First-principles data

compound  symmetry  case  theory  remark  result  experiment
A15 Mo3Sn  Pm-3n  -  optB86b-vdW  -  density of states N(E) averaged over approximately EF ± 0.2 eV 0.576 states/eV per atom  -
ScTaFeRu  No. 216  -  DFT (r2SCAN)  -  avg. Bader charge (Sc) 1.51 e; avg. Bader charge (Ta) 0.91 e; avg. Bader charge (Fe) -0.80 e; avg. Bader charge (Ru) -1.62 e  -
La4Ir2Cu  No. 12  -  DFT (r2SCAN)  -  volume-normalised absorption cross-section of a small spherical particle in water over 400–700 nm 19 μm²/μm³; volume-normalised absorption cross-section of a small spherical particle in water over 700–1350 nm 6.6 μm²/μm³  -
GaN covered by a-AlDyO3  -  -  r²SCAN with hybrid band edges  a learned potential made the glass; 4f levels left out  VBM of GaN relative to AlDyO3 1.422 eV  -
La12Co6Te  No. 204  -  DFT (r2SCAN)  -  ρ 6.61 g/cm3  -
Cs2Sr2PBi  No. 99  -  PET-OMat-S (machine-learned potential)  -  atomic volume 45.5 Å³/atom  -
La2Cu5Al12  No. 166  -  DFT (r2SCAN)  -  ħω_p 3.64 eV; rms band velocity at the Fermi level 4.58 ×10⁵ m/s; interconnect figure of merit ρλ 18.6 ×10⁻¹⁶ Ω m²; lowest plasma frequency ωp 3.35 eV; ħω_p (max) 4.17 eV; best-axis ρλ 15.0 ×10⁻¹⁶ Ω m²  -
Ba3CaPt  No. 221  -  DFT (r2SCAN)  -  electric field gradient Vzz at Ba -7.91 ×10²¹ V/m²; electric field gradient asymmetry η at the barium nucleus 0.00; Ba quadrupolar coupling magnitude 45.1 MHz; highest NQR transition frequency for Ba 22.6 MHz; electric field gradient Vzz at Ca 0.00 ×10²¹ V/m²; electric field gradient Vzz at Pt 0.00 ×10²¹ V/m²  -
zeta-Cu10Sb3  -  copper–antimony anti-site defect pair, charge: 0  DFT (r2SCAN)  -  energy cost of swapping two nearby atoms 0.96 eV  -
AgCuCr4Se8  No. 216  at T = 600 K  DFT (r2SCAN)  metallic, and in good metals electrons carry most of the heat; the lattice part leaves out scattering by electrons, so may be too high  phononic part of the thermal conductivity 2.6 W/(m K); κL (isotopically pure) 2.6 W/(m K); lattice thermal conductivity of a polycrystal with 100 nm grains 1.8 W/(m K); thermal diffusivity due to phonons 1.3 mm²/s; volumetric specific heat at constant volume 1.96 MJ/(m³ K); mode-heat-capacity-weighted average anharmonic linewidth as a percentage of frequency 2.1  -
Cd6SSe2Te3  Pm  -  r²SCAN+rVV10  -  calculated smallest direct gap 0.877 eV  -
VPt3  No. 59  with the lattice vectors of NbPt3  DFT (r2SCAN)  -  avg. NN distance rNN 2.756 Å; average distance from the V site to its 12 nearest neighbors 2.803 Å  -
Ca2Pd21Si6  No. 225  -  DFT (r2SCAN)  -  shear modulus 45.4 GPa; Young's modulus (Y) 124 GPa; Poisson's ratio 0.37; ρ 9.19 g/cm3; bulk modulus (K) 157 GPa; universal elastic anisotropy index 0.01  -
Hg2Be3S2Te3  No. 44  -  DFT (PBEsol)  doubtful: the gap is so narrow that the bands may be crossed or inverted  calculated smallest direct gap 0.083 eV  -
Sc2Se3 (scandium(III) selenide)  No. 15  -  DFT (r2SCAN)  -  softest optical mode frequency at q = 0 (negative if unstable) 66.61 1/cm; average κL at 300 K 4.035 W/(m K); Tr(κL)/3 at 300 K with zero isotopic mass variance 4.123 W/(m K)  -
a-Si0.623B0.377:H (23 at.% H, density 2.258 g/cm³)  -  -  r²SCAN+rVV10  a learned potential made the glass  harmonic lattice specific heat CV at 500 K 1.13 kJ/(kg K); harmonic lattice specific heat CV at 600 K 1.20 kJ/(kg K)  -
LaBN2  No. 167  -  DFT (r2SCAN)  -  avg. Bader charge (La) 1.96 e; avg. Bader charge (B) 2.22 e; avg. Bader charge (N) -2.09 e  -
K2MnGeF6  No. 148  (10-10) face, film thickness 7.0 Å  DFT (r2SCAN)  -  valence band maximum below the vacuum level 4.77 eV  -
Mg3HgS4  Pmn21  Mg vacancy, site 4b at 0.25 0.67 0.0, in the growth that favours it most  r²SCAN with HSE06 band edges  further charges may be stable  defect formation energy E^f for a mid-gap Fermi level 2.17 eV  -
Ba3Cd2Sb4  No. 12  -  DFT (r2SCAN)  -  atomic volume 35.5 Å³/atom  volume 34.31 Å³/atom (120 K, diffraction)
Sc5In4Ge  No. 123  ε_biax = -1.5% in the (110) plane  DFT (r2SCAN)  -  calculated energy band gap 0.00 eV  -
Pd12PtIn3  P4/mmm  -  DFT (r2SCAN)  -  N(EF) with SOC 0.90 per eV per atom  -
CaMg6NiO8  P4/mmm  at 300 K  r²SCAN+U  -  50% thermal conductivity accumulation frequency 94 1/cm; 90% thermal conductivity accumulation frequency 274 1/cm  -
film of Au(100) (Fm-3m) on TiRe(100) (Pm-3m), fit 3  -  -  r²SCAN+rVV10  -  work of separation W_sep 3.79 J m⁻²; d_min (film–substrate) 2.64 Å; ΔΦ (Au relative to TiRe) 0.422 eV  -
DyRh3B  No. 221  -  DFT (r2SCAN)  -  bulk modulus B 197 GPa  -
BiP3O9 (bismuth metaphosphate)  No. 20  -  DFT (r2SCAN)  -  calculated Eg^dir 5.52 eV; calculated band gap with SOC 4.38 eV  -
PuHCl5  C2/c  -  r²SCAN+rVV10  -  avg. Bader vol. (Pu) 18.3 Å³; avg. Bader vol. (H) 2.6 Å³; avg. Bader vol. (Cl) 31.5 Å³  -
NbCo4Ge5  No. 123  -  PBEsol+DMFT  -  largest long-lived d-shell local moment in the paramagnetic state 0.348 Bohr magnetons; maximum instantaneous local moment of a d shell 1.686 Bohr magnetons; m*/m_band 1.456  -
ordered HfSb0.25As0.75Bi  No. 107  -  revTPSS  doubtful: it includes the strain energy of another functional's geometry  mixing energy relative to HfAsBi and HfSbBi in the P4/nmm structure 22.50 meV/atom  -
Y5AgSn3  No. 193  -  DFT (r2SCAN)  -  N(EF) with SOC 0.61 per eV per atom  -
film of GeTe(100) (Fm-3m) on TlBiTe2(10-14) (R-3m)  -  -  r²SCAN+rVV10  -  work of separation W_sep 0.48 J m⁻²; d_min (film–substrate) 2.84 Å  -
InReO4  I41md  -  DFT (r2SCAN)  -  maximum on-site magnetic moment 0.88 Bohr magnetons; Js 0.00 T; energy of the lowest non-ferromagnetic order relative to the ferromagnetic state -12 meV per magnetic atom  -